Computed values

| crystal | symmetry | system | experiment | method | result |
|---|---|---|---|---|---|
| L12 FePt₃ | - | - | a = 3.87 Å (L1_2) | BLYP | a 3.980 Å |
| intermetallic Rh₇Ni₂ | P3̄1m | - | - | r²SCAN | a 4.601 Å; lattice parameter c 6.486 Å; theoretical density 11.70 g/cc; mean nearest-neighbour distance 2.622 Å; minimum nearest-neighbour distance 2.622 Å |
| sodium indium telluride NaInTe₂ | I4/mcm | - | a = 8.33, c = 7.27 Å (diffraction) | revPBE | a 8.576 Å; lattice parameter c 7.369 Å |
| CdSc2S4 | Fd-3m | - | a = 10.733 Å (spinel) | HSE06+D3 | a 10.636 Å |
| intermetallic Ru₃Ni₂Cu | P4mm | - | - | r²SCAN | a 2.633 Å; lattice parameter c 10.70 Å; theoretical density 10.84 g/cc; mean nearest-neighbour distance 2.545 Å; smallest first-neighbour distance of nickel 2.478 Å; longest Ni bond length in the first coordination shell 2.633 Å |
| orthorhombic MgSiN2 | Pna21 | +0.75% biaxial strain in the (100) plane | MgSiN2 (Pna21): a = 5.282, b = 6.459, c = 4.986 Å (293 K, powder XRD, on the paper's own axes); unstrained MgSiN2 (Pna21): density 3140 kg/m³ (ceramic, 300 K) | r²SCAN | a 5.245 Å; lattice parameter b 6.502 Å; lattice parameter c 5.022 Å; theoretical density 3.118 g/cc; mean nearest-neighbour distance 1.827 Å; smallest first-neighbour distance of magnesium 2.073 Å |
| Ca2Pt2In3Ga | Cm | Ta substituting for Ca (next to 3 Ga, 7 In and 3 Pt), 1 in 8 | - | r²SCAN | a 10.40 Å; lattice parameter b 4.394 Å; lattice parameter c 7.430 Å; avg. dopant–NN distance (13 neighbors) 3.193 Å; ΔV/V (per-atom volumes) -2.459 % |
| As₂BGa | R3m | - | - | r²SCAN | a 3.697 Å; lattice parameter c 36.73 Å; theoretical density 5.279 g/cc; mean nearest-neighbour distance 2.194 Å |
| beryllium silver tin telluride BeAg₂SnTe₄ | I4̄2m | Cu replacing Ag (Cu_Ag), 1 in 8 | - | r²SCAN | a 6.088 Å; lattice parameter c 12.91 Å; avg. dopant–NN distance (4 neighbors) 2.586 Å; ΔV/V (per-atom volumes) -1.455 % |
| barium calcium oxide BaCa₅O₆ | C2/m | - | - | HSE06 | a 6.062 Å; lattice parameter b 10.51 Å; lattice parameter c 6.039 Å; theoretical density 3.973 g/cc; mean nearest-neighbour distance 2.364 Å; ∠(a, c) of the conventional cell 109.6 deg |
| MnFeGe | Pnma | - | - | PBEsol | a 6.376 Å; lattice parameter b 3.182 Å; lattice parameter c 7.495 Å; theoretical density 8.013 g/cc; mean nearest-neighbour distance 2.403 Å; minimum nearest-neighbour distance 2.353 Å |
| CdO₂S₂Zn₃ | C2 | +2% biaxial strain in the (001) plane | - | r²SCAN | a 11.36 Å; lattice parameter b 5.152 Å; lattice parameter c 5.008 Å; theoretical density 5.068 g/cc; mean nearest-neighbour distance 2.110 Å; smallest first-neighbour distance of cadmium 2.225 Å |